With CHGNet 0.3.0+D3(BJ) (machine-learned potential), we obtain for SnI₂O₆F₂ [No. 4] a V/N of 15 Å3/atom. Experimentally, it has a volume of 14.82 Å³/atom (293 K, diffraction).
With HSE06 hybrid DFT, we obtain for TaYO₄ [No. 36] a V/N of 13 Å3/atom. Measurements on TaYO4 (P2/c) find a volume of 12.25 Å³/atom (diffraction).
Calculations on CdSiPAs [No. 24] with DFT-LDA yield a V/N of 22 Å3/atom.
With PET-OMat-S (machine-learned potential), we obtain for L12 Fe₃Ge a V/N of 12 Å3/atom. When Fe3Ge (P63/mmc) is measured, the volume is 12.21 Å³/atom (diffraction).
Calculations on Zr2TaMn3 [P4/mmm] (+0.8% uniaxial strain along [001]) with SevenNet-l3i5 (machine-learned potential) yield a V/N of 16 Å3/atom.
With MACE-MPA-0 (machine-learned potential), we obtain for Sn₂Ca₃Sr₃O [No. 164] (SL with (m, n) = (2, 2)) a V/N of 29 Å3/atom.
Calculations on CaRhZn2 [R3m] with PET-MAD-S 1.6 (machine-learned potential) yield a V/N of 20 Å3/atom.
With GGA-PBEsol, we obtain for ScAsO₄ [No. 88] a V/N of 10 Å3/atom.
Calculations on Tb3P2Se [P-3m1] with r2SCAN meta-GGA yield a V/N of 23 Å3/atom.
Calculations on PdIr₂Rh [No. 166] with r2SCAN meta-GGA yield a V/N of 14 Å3/atom.
Calculations on IrRh₅Sc₂ [No. 55] with r2SCAN meta-GGA yield a V/N of 15 Å3/atom.
Calculations on AgLu₂La [No. 99] with optPBE-vdW yield a V/N of 28 Å3/atom.
Calculations on RuNiMg₄La₂ [No. 38] with r2SCAN meta-GGA yield a V/N of 23 Å3/atom.
With GGA-PBEsol, we obtain for PtNi7 [Cmmm] a V/N of 11 Å3/atom.
Calculations on Yb4SiSe3 [P2/c] with GGA-PBEsol yield a V/N of 24 Å3/atom.
With r2SCAN meta-GGA, we obtain for CsCl-type CdSr (spin-unpolarized) a V/N of 33 Å3/atom. In the lab, CdSr (Pm-3m) shows a volume of 32.07 Å³/atom (diffraction).
Calculations on Sn₂MnSc [No. 55] with r2SCAN meta-GGA yield a V/N of 21 Å3/atom.
Calculations on A15 AuNb₃ with TM yield a V/N of 18 Å3/atom. When it is measured, the volume is 17.73 Å³/atom (diffraction).
Calculations on AlVO₂ [No. 166] with r2SCAN meta-GGA (remark: doubtful: the cells may be in different spin or electronic states, so their differences needn't come from the stated change) yield a V/N of 10 Å3/atom.
With PET-OMat-S (machine-learned potential), we obtain for Ga₅PtRh₄ [No. 123] a V/N of 14 Å3/atom.
With r2SCAN meta-GGA, we obtain for PdCo₂La₂P₄ [No. 115] a V/N of 17 Å3/atom.
With r2SCAN+rVV10, we obtain for ReSeS [P-1] a V/N of 20 Å3/atom.
With r2SCAN+rVV10, we obtain for C₁₁H₁₉N₃O₆ [No. 2] a V/N of 8 Å3/atom.
Calculations on HgAg₂Cl₆ [No. 14] with r2SCAN+rVV10 yield a V/N of 24 Å3/atom.